Computed values

* Na₂MoF₈ (space group P1, No. 1): DFT (r2SCAN) formation energy relative to the convex hull 0.0 meV per atom, cohesive energy 4.17 eV per atom, density 3.50 g/cm³
* GeSbTe₃ (space group R3m, No. 160): vdW-DF-cx formation energy -0.08 eV per atom
* CoNi3 (space group Cmmm): DFT (r2SCAN) elastic tensor component C44 135 GPa, elastic tensor component C55 48.0 GPa, elastic tensor component C66 133 GPa
* SmIn₂Bi (space group P4/mmm, No. 123): DFT (r2SCAN) K0 56 GPa
* SrNiPN (space group P4/nmm, No. 129): hybrid DFT (HSE06) calculated band gap Eg 0.00 eV
* Ti2TaNb3 (space group P-1), (010) surface, 10.7 Å film: vdW-DF-cx density of electronic states g(E) within roughly 0.2 eV on either side of the Fermi level 1.446 states/eV per atom
* AuAlS2 (space group C2): DFT (r2SCAN) formation energy relative to the convex hull 76 meV per atom, cohesive energy 4.01 eV per atom, density 5.31 g/cm³, formation energy with SOC -0.773 eV per atom
* Y₄SnSbSeS (space group P2/m, No. 10): DFT (LDA) density of electronic states g(E) within roughly 0.4 eV on either side of the Fermi level 0.338 states/eV per atom, alloy formation enthalpy from the P2/m parent compounds Y₄SnSbSe₂ and Y₄SnSbS₂ 4.065 meV per atom
* LuMnO2(BO3) (space group P-1): r2SCAN+U max. atomic moment 2.54 μB, μ_0M_s 0.00 T, energetic preference for ferromagnetism over the lowest-lying alternative ordering -9.9 meV per magnetic atom
* Ti₂Fe₂Ni₂GaAl (space group P4̄m2, No. 115): DFT (r2SCAN) principal component of the electric field gradient at the gallium site 0.26 ×10²¹ V/m², (Vxx − Vyy)/Vzz at the Ga site 0.00, Ga quadrupolar coupling magnitude 1.09 MHz, maximum gallium nuclear quadrupole resonance (NQR) frequency 0.546 MHz, principal component of the electric field gradient at the aluminum site 0.02 ×10²¹ V/m²
* HgCd₂SeS₂ (space group Cmc2₁, No. 36), at 300 kelvin: r2SCAN+rVV10 lattice thermal conductivity κL of an individual 100 nm crystallite along the a axis 0.65 W/(m·K), b-axis lattice thermal conductivity of a single 100 nm grain 0.74 W/(m·K), intragranular κ_lat along the c axis (grain size 100 nm) 0.88 W/(m·K)
* B2 MgAg (space group Pm3̄m, No. 221): DFT (r2SCAN) elastic stiffness constant C33 90.0 GPa, elastic stiffness constant C44 54.8 GPa, elastic stiffness constant C66 54.8 GPa; vs experimental value: C44 47.55 GPa (beta', single crystal, 300 K)
* La₃Ag₂Al₄ (space group C2/m, No. 12): DFT (r2SCAN) lanthanum 5d density of states at the Fermi energy per eV per lanthanum atom 1.07, lanthanum 4f density of states at the Fermi energy per eV per lanthanum atom 0.075, silver 4d density of states at the Fermi energy per eV per silver atom 0.059, aluminum 3p density of states at the Fermi energy per eV per aluminum atom 0.28
* Bi₄Sb₂Se₉ (space group P1̄, No. 2): rev-vdW-DF2 formation energy -0.35 eV per atom
* L10 PtCo (space group P4/mmm): hybrid DFT (HSE06) (remark: not the ground state) density of electronic states g(E) within roughly 0.4 eV on either side of the Fermi level 0.338 states/eV per atom, highest spin magnetic moment among all atomic sites 2.351 μB; vs experimental value: ordered moment 1.7 μB (for Co, on a powder)
* LiInRh₄O₈ (space group F4̄3m, No. 216): DFT (r2SCAN) indium 5s occupation number per atom 0.6, centre of gravity of the occupied In 5s states with respect to the top of the valence band -6.02 eV, indium 5p occupation number per atom 0.7, centre of gravity of the occupied In 5p states with respect to the top of the valence band -5.49 eV, rhodium 4d occupation number per atom 7.3, centre of gravity of the occupied Rh 4d states with respect to the top of the valence band -2.24 eV
* EuZn₂Ge₂ (space group P4/nmm, No. 129): DFT (r2SCAN) pressure shift rate of the highest-frequency vibrational mode 6.0 cm-1/GPa, mode Grüneisen parameter of the highest-frequency phonon 1.74, lowest Grüneisen parameter among modes from 50 cm-1 upward 1.3, volumetric elastic modulus 70 GPa
* GdNiBi (space group F4̄3m, No. 216): hybrid DFT (HSE06) calculated band gap Eg 0.36 eV
* MgSi₈C₈ (space group P6̄m2, No. 187), (0001) surface plane: DFT-PBEsol workfunction 4.31 eV
* In on InGaP2(110): r2SCAN with HSE06 band edges (remark: this method failed a lab check: a barrier's change between two contacts on one III–V crystal; this method failed a lab check: a barrier's change between two nitrides or other such compounds on Si or Ge) electron Schottky barrier 1.01 eV, hole Schottky barrier 0.72 eV
* C28H16Cu2FeN12 (space group P-1), O on N's site, site 2i at 0.2 0.79 0.02: hybrid DFT (HSE06) transition level ε(+/0) measured from the VBM 1.91 eV, transition level ε(+/0) measured down from the CBM 0.81 eV
* BiAlTeCl₄ (space group I4̄, No. 82): at 0 K, r2SCAN+rVV10 maximum clamped Pockels coefficient r^S 4.60 pm/V, highest clamped EO figure of merit n³r 36.3 pm/V, constant-strain n³r normalised by the permittivity along the field for the most favourable direction 4.034 pm/V
* Sr2Ca7N6 (space group Cm), (010) surface: DFT (r2SCAN) surface formation energy 1.02 J m-2
* BaCa₃Si₁₀O₆N₁₂ (space group P1, No. 1), electron carriers: HSE06 + SOC thermopower at 900 K for a doping level of 1e+18 cm⁻³ -602 μV K⁻¹, thermopower at 900 K for a doping level of 1e+19 cm⁻³ -404 μV K⁻¹, thermopower at 900 K for a doping level of 1e+20 cm⁻³ -209 μV K⁻¹, thermopower at 900 K for a doping level of 1e+21 cm⁻³ -47 μV K⁻¹